formula; space group; system; method; remark; result; lab value
Ag₈In₃Sn intermetallic; R3m, #160; -; r2SCAN; -; ΔE_f 0.06 eV atom⁻¹; -
AlGa₂N₂Sb; P6₃mc, #186; -; rev-vdW-DF2; -; ΔE_f -0.29 eV atom⁻¹; -
Mg2AuGa3; Pmm2; -; r2SCAN; -; mean atomic volume 18.3 Å³/atom; -
Cs₃RbAu₂Bi₂ intermetallic; Pm, #6; -; r2SCAN+rVV10; -; "number of 5p electrons per cesium atom in filled states 6.0; occupied Cs 5p band centre relative to the VBM -9.83 eV; number of 4p electrons per rubidium atom in filled states 6.0; occupied Rb 4p band centre relative to the VBM -12.39 eV; number of 5d electrons per gold atom in filled states 9.8; occupied Au 5d band centre relative to the VBM -3.70 eV"; -
CaGd2O4; Fd-3m; at 600 K; r2SCAN; -; "lattice component of thermal conductivity (κ_l) 5.7 W/m·K; lattice thermal conductivity without isotope scattering 5.7 W/m·K; κ_lat (grain size 100 nm) 3.4 W/m·K; lattice thermal diffusivity 2.4 mm²/s; C_V/V 2.40 MJ/(m³ K); heat-capacity-weighted anharmonic linewidth (% of frequency) 4.4"; -
CsLiPb₂Cl₆ (cesium lithium lead chloride); P1, #1; -; r2SCAN+rVV10; -; ΔE(VB1–VB2) 1.05 eV; -
CaLaAg₄ intermetallic; Imm2, #44; -; r2SCAN; -; mean atomic volume 23.8 Å³/atom; -
C₁₆H₁₈ClNO; P1̄, #2; -; r2SCAN+rVV10; -; calculated minimum direct band gap 2.96 eV; -
KVCl6; F-43m; Mo substituting for V, 1 in 4; r2SCAN+rVV10; -; substitution energy E_sub 0.93 eV; -
Cs₂PtNpO₆ (cesium platinum neptunium oxide); I4/mmm, #139; -; r2SCAN; -; "energy above the hull (EAH) 79 meV atom⁻¹; cohesive energy 4.84 eV atom⁻¹; D_calc 7.02 g/cm3; DFT+SOC formation energy -2.029 eV atom⁻¹"; -
Ce₃PuO₇ (cerium plutonium oxide); Cmcm, #63; -; r2SCAN+U; -; "ρλ along the worst axis 260 ×10⁻¹⁶ Ω m²; transport spin polarization P_t 100 %"; -
La₂CoZnC (lanthanum cobalt zinc carbide); P4/mmm, #123; -; r2SCAN; -; "electric field gradient V_zz at La -29.4 ×10²¹ V/m²; η_Q(La) 0.14; La quadrupolar coupling magnitude 147 MHz; maximum lanthanum nuclear quadrupole resonance (NQR) frequency 31.3 MHz; electric field gradient V_zz at Co -10.9 ×10²¹ V/m²; η_Q(Co) 0.06"; -
AgAu4ZnAl2; R-3m; -; r2SCAN; -; mean atomic volume 16.3 Å³/atom; -
rutile O₂Os; -; -; optB88-vdW; -; "cell length a 4.499 Å; c-axis length 3.220 Å"; a = 4.5, c = 3.184 Å
Hf₂ReS₄Se₄Ta; C2/m, #12; -; r2SCAN+D3(BJ); -; electronic DOS in a window of about ±0.4 eV centered on the Fermi energy 0.465 states/eV per atom; -
Ti₂NiRuSb₂ (titanium nickel ruthenium antimonide); I4̄2d, #122; -; r2SCAN + SOC; The undoped crystal's own electrons and holes change the coefficient by 10 μV/K or more up to 10¹⁹ per cm³ at 600 K and up to 10²⁰ at 900 K, and the second set's often at heavier doping and lower temperature too. Those values, of which some even have their sign reversed, hang on the gap, and on giving electrons and holes the same relaxation time. HSE06 gives these bands a gap of 0.75 eV; "a-axis electrical conductivity per relaxation time σ/τ of the undoped material at 300 K 0.00022 ×10¹⁸ per Ω m s; a-axis electrical conductivity per relaxation time σ/τ of the undoped material at 600 K 0.068 ×10¹⁸ per Ω m s; a-axis electrical conductivity per relaxation time σ/τ of the undoped material at 900 K 0.64 ×10¹⁸ per Ω m s; intrinsic σ/τ along c at 300 K 0.00017 ×10¹⁸ per Ω m s; intrinsic σ/τ along c at 600 K 0.049 ×10¹⁸ per Ω m s; intrinsic σ/τ along c at 900 K 0.43 ×10¹⁸ per Ω m s"; -
Li2CdPuCl8; P2/m; -; r2SCAN+rVV10 shifted to the HSE06 gap; -; "calculated blueshift of the absorption onset from the bandgap 0.13 eV; energy at which direct absorption first reaches 10 per micrometre 4.39 eV; α at 589 nm (direct transitions only) 0.00 per μm; ideal solar cell efficiency for a 0.5 μm thick absorber with direct absorption only 15.5 %"; -
AuZn₁₃ intermetallic; C2/m, #12; -; r2SCAN; -; "reflectivity for light of wavelength 450 nm 81 %; reflectivity for light of wavelength 550 nm 79 %; reflectivity for light of wavelength 633 nm 77 %; reflectivity for light of wavelength 650 nm 77 %"; -
V₅Ge (vanadium germanide); Cmmm, #65; -; r2SCAN; -; "mean Bader effective charge Q_B of V 0.25 e; mean Bader effective charge Q_B of Ge -1.23 e"; -
MgZn₃Se₄ (magnesium zinc selenide); P4̄3m, #215; hole-type charge carriers; HSE06 + SOC; -; "maximum S²σ/τ at 300 K 7.4 ×10¹⁰ W/(m K² s); maximum S²σ/τ at 600 K 25 ×10¹⁰ W/(m K² s); maximum S²σ/τ at 900 K 53 ×10¹⁰ W/(m K² s)"; -
PtAg3; Pm-3m; -; r2SCAN; -; electrical resistivity at 300 K 2.6 uOhm cm; -
Pb(OH)I; Pnma; I vacancy, in equilibrium with the phases into which the crystal would decompose; r2SCAN with HSE06 band edges; -; "formation energy in the +1 charge state with the Fermi level at the valence band maximum -1.33 eV; formation energy in the 0 charge state with the Fermi level at the valence band maximum 1.54 eV; formation energy in the -1 charge state with the Fermi level at the valence band maximum 4.66 eV"; -
Ba₂SrPt₄Sb₃ (barium strontium platinum antimonide); P4̄m2, #115; -; r2SCAN+rVV10; -; "small-sphere absorption in water over the 400–700 nm range 18 μm²/μm³; small-sphere absorption in water over the 700–1350 nm range 6.8 μm²/μm³"; -
SnSiO4; I41/a; -; r2SCAN; -; "E_onset (α = 10 μm⁻¹) 4.450 eV; R at 589 nm 11.13 %; real refractive index (589 nm) 2.002; optical constant k at λ = 589 nm 0.000; real refractive index (193 nm) 2.005; optical constant k at λ = 193 nm 0.377"; -